Computed values

formula; symmetry; case; functional; result; measured
C15 HfV2; Fd-3m; Ta substituting for Hf, 1 in 8; PBEsol; substitution energy -0.37 eV; -
tetragonal Rh5Zn2In33Ga4; P4; wavelength: 633, thickness: 10; r²SCAN, for the best-conducting or the mean polarisation; lowest plasmon resonance energy (max-conductivity or avg. polarization) 12.16 eV; -
cubic Lu2Ru2O7; Fd-3m; -; r²SCAN; atomic volume 11.5 Å³ per atom; -
cubic Cs2GaSbBr6; Fm-3m; -; rev-vdW-DF2; atomic volume 36.9 Å³ per atom; -
tetragonal SrCd4; I4/mmm; -; MACE-MPA-0 (machine-learned potential); atomic volume 28.0 Å³ per atom; -
cubic Li8Se3O; Pm-3m; -; LAK; conduction-band effective mass 0.48 m₀; -
anatase-type SnO2; -; -; rigid-ion Morse (force field); atomic volume 13.2 Å³ per atom; SnO2 (P42/mnm): volume = 11.97 Å³/atom (diffraction)
ε-FeSi-type NiSi; -; (0 0 1) face, 8.9 Å film; PBEsol; "average nearest-neighbour interatomic distance 2.310 Å; geometric slab thickness excluding atomic radii 7.634 Å; min. internuclear distance 2.256 Å"; -